Crystal; Symmetry; Case; Theory; Remark; Result; experiment
C7H3Br2NO5; P21/c; -; r²SCAN+rVV10; -; "electrons per atom (filled shells, C 2p) 2.4; band centre from the valence band top (filled shells, C 2p) -5.59 eV; electrons per atom (filled shells, H 1s) 0.5; band centre from the valence band top (filled shells, H 1s) -7.49 eV; electrons per atom (filled shells, O 2p) 4.5; band centre from the valence band top (filled shells, O 2p) -4.55 eV"; -
trigonal SnSrTeO6; No. 149; -; DFT (r2SCAN); -; bulk modulus 99 GPa; -
Zn(0001) coating on N-terminated MoN(11−20); -; -; r²SCAN+rVV10; -; "work of separation 0.740 J/m²; work of adhesion (at most twice the metal's surface energy) 0.743 J/m²; contact angle 73.3 degrees; spacing 2.02 Å"; -
cubic IrMoHf2; No. 225; -; DFT (r2SCAN); -; "wavelength (dip in reflectance) 510 nm; reflectance (dip in reflectance) 47 %"; -
berndtite (SnS2); No. 164; -; B3LYP; it relaxed far from the starting structure; volume 35.7 Å³ per atom; -
orthorhombic Ir3Zr2Si5; No. 72; -; DFT (r2SCAN); -; "plasma frequency 2.51 eV; rms Fermi velocity 4.12 ×10⁵ m/s; resistivity times mean free path 34.9 ×10⁻¹⁶ Ω m²; lowest plasma frequency 1.78 eV; highest plasma frequency 3.22 eV; resistivity times mean free path along best axis 22.8 ×10⁻¹⁶ Ω m²"; -
monoclinic IrBaO3; No. 15; -; DFT (r2SCAN); -; "resistivity times mean free path along worst axis 87.1 ×10⁻¹⁶ Ω m²; spin polarisation of current -89 %"; -
orthorhombic Al8Ni2Rh3AgIr2; No. 38; -; DFT (r2SCAN); -; "density 8.869 g/cm³; mean distance to the nearest neighbour 2.562 Å; lattice constant a 5.914 Å; lattice constant b 5.925 Å; lattice constant c 12.12 Å; mean distance from the Rh site to its first shell of neighbours 2.736 Å"; -
orthorhombic BiCoLa4Sb; No. 63; -; r²SCAN+rVV10; -; "permittivity at 633 nm (ε1) 6.5; permittivity at 633 nm (ε2) 13"; -
monoclinic Ga2Pd8S; No. 12; -; DFT (r2SCAN); -; "unscreened plasma energy of free electrons 3.52 eV; least unscreened plasma energy over polarisations 2.66 eV; sunlight absorbed by an opaque piece 43 %; daylight through a 10 nm film 25 %; width of hyperbolic range 0.00 eV; mean interband ε2 from 800 to 2500 nm 35"; -
hexagonal Hf4GePN2(11-20) surface; No. 187; slab thickness = 4.9 Å; r²SCAN+SOC; -; calculated band gap 0.00 eV; -
SrPuF5; C2/c; -; DFT (r2SCAN); -; "nearest neighbours (Pu–F) 2.36 Å; nearest neighbours (Sr–F) 2.53 Å"; -
hafnon (HfSiO4); -; temperature: 300; DFT (r2SCAN); -; "lattice thermal conductivity along c at 300 K by the Boltzmann equation in r2SCAN 22.25 W/(m K); ratio of the lattice thermal conductivity to the linear expansion at 300 K in r2SCAN 7.24 MW/m"; thermal conductivity = 11 W/(m K) (polycrystal, 295 K)
RbYO2; R-3m; C on O's site, in the growth that favours it most; r²SCAN with HSE06 band edges; further charges may be stable; formation energy with Fermi level in mid gap 4.78 eV; -
CaGeO3 perovskite; No. 62; Ca-on-Ge antisite defect (Ca_{Ge}); r²SCAN with HSE06 band edges; further charges may be stable; emission width at 300 K (electron capture at charge -1) 0.78 eV; -
trigonal ordered Ba0.25Ca0.75Pd2; No. 156; -; DFT (r2SCAN); -; formation energy -0.65 eV per atom; -
monoclinic V3S4; No. 12; -; DFT (r2SCAN); -; "mean linear thermal expansion (100 K) 4.6 ppm/K; mean linear thermal expansion (200 K) 9.0 ppm/K; mean linear thermal expansion (300 K) 10.6 ppm/K; mean linear thermal expansion (400 K) 11.2 ppm/K; mean linear thermal expansion (500 K) 11.6 ppm/K; mean linear thermal expansion (700 K) 11.9 ppm/K"; -
tetragonal P4O6S4; No. 120; -; r²SCAN+rVV10 shifted to the HSE06 gap; -; "refractive index at long wavelengths 1.81; electronic permittivity 3.26; refractive index at 589 nm 1.84; birefringence at long wavelengths 0.004; birefringence at 589 nm 0.005; Abbe number 31"; -
L12 AgCu3; -; -; DFT (PBEsol); -; "lowest optical phonon at the zone centre (negative if imaginary) 132.1 cm⁻¹; electron-phonon coupling constant λ 0.146; electrons' mean free path at 300 K 32.43 nm"; -
tetragonal Ga2AuPdSr; No. 129; -; DFT (r2SCAN); -; "reflectance (450 nm) 57 %; reflectance (550 nm) 70 %; reflectance (633 nm) 71 %; reflectance (650 nm) 71 %"; -
rhombohedral Pt3Lu2Mg2; No. 166; -; LAK; -; density of states within about 0.2 eV of the Fermi level 0.463 states/eV per atom; -
SrPb2P2; R-3m; -; r²SCAN+rVV10 shifted to the HSE06 gap; -; "refractive index at 589 nm (across c) 4.40; refractive index at 589 nm (along c) 3.60"; -
InCl3; C2/m; -; hybrid DFT (HSE06); -; calculated band gap 4.92 eV; -
monoclinic CrLiGeTe3; No. 11; -; r²SCAN+rVV10; -; sizes of spin moments (with spin-orbit coupling, Cr) 3.19 μB; -